Calculated properties

Compound  Space group  Case  Method  Remark  Atomic volume [A^3/atom]  experiment
RbVBr$_{6}$  F-43m  -  PBEsol  -  32.9  -
BaNiCu  P21/m  -  r²SCAN+rVV10  -  28.2  -
Al$_{4}$RhNi  I422  -  optB86b-vdW  -  15.0  -
Ag$_{3}$Cl$_{5}$  C2/m  -  r²SCAN  -  24.2  -
NbAlF$_{3}$  Pm-3m  -  PBEsol  -  14.9  -
GaTiAsO$_{6}$  P321  -  r²SCAN+rVV10  -  9.7  -
calcium tantalum oxynitride  Pmc2$_{1}$  -  r²SCAN  -  12.3  -
Ba$_{2}$MgO$_{3}$  Immm  -  r²SCAN  doubtful: two programs disagree under PBEsol  17.0  -
C10H10AgF6N4PS  P21212  -  r²SCAN+rVV10  -  10.3  -
RbAuC$_{2}$  P4$_{2}$/mmc  -  HSE06  -  28.1  -
BaB$_{6}$O$_{4}$N$_{4}$  Pmna  spin polarization neglected  HSE06  -  11.5  -
WCdRa$_{2}$O$_{6}$  Fm-3m, No. 225  -  r²SCAN  -  15.1  -
KAgSe  P63/mmc  -  BEEF-vdW  -  29.5  KAgSe (P4/nmm): volume = 25.84 Å³/atom (diffraction)
Hf3VP4  P3m1  -  LDA  -  16.2  -
SrAgScTe3  Cmcm  -  r²SCAN+rVV10  -  28.8  -
RaSr2Hg6As6  P-31m  -  r²SCAN  -  27.4  -
AcZn$_{2}$  P6$_{3}$/mmc  -  r²SCAN  -  25.4  -
Ag$_{2}$Te$_{2}$Se$_{5}$  Ima2  -  r²SCAN+rVV10  -  27.8  -
Ce$_{8}$Gd$_{2}$O$_{19}$  P-4m2  -  r²SCAN  -  13.9  -
LiLaTe$_{2}$  R-3m  -  optB88-vdW  -  31.6  -
MgTi$_{3}$O$_{6}$  R3  -  r²SCAN  -  10.3  -
TaIr$_{2}$Cu  I4/mmm  under biaxial strain of +0.8% in the (001) plane  OFR2  -  14.4  -
Si$_{5}$CSn$_{4}$  R3m  6 GPa  PET-OMat-S (machine-learned potential)  -  22.2  -
Mg6Pt8ZnCd  Cmmm  -  MACE-MPA-0 (machine-learned potential)  -  15.9  -
PuRh$_{3}$  Pm-3m  under biaxial strain of +3.6% in the (111) plane  LDA  -  15.4  unstrained PuRh3 (Pm-3m): volume = 16.51 Å³/atom (diffraction)
AgAuZn$_{3}$  Cmcm  -  r²SCAN  -  16.3  -
CoCuAs  F-43m  -  PBEsol  -  13.6  -
In$_{6}$HgTe$_{4}$  P-1  -  PBEsol  -  29.8  -
Y$_{4}$SnGeC  Cmcm  -  r²SCAN  -  25.0  -
Zn5Mn3O8  Pm  -  r²SCAN+U  -  12.4  -
K$_{5}$Li$_{2}$Sr$_{2}$Te$_{3}$  P-3m1  -  r²SCAN+rVV10  -  48.2  -
Mn$_{2}$PtZn  F-43m  -  r²SCAN  -  14.4  -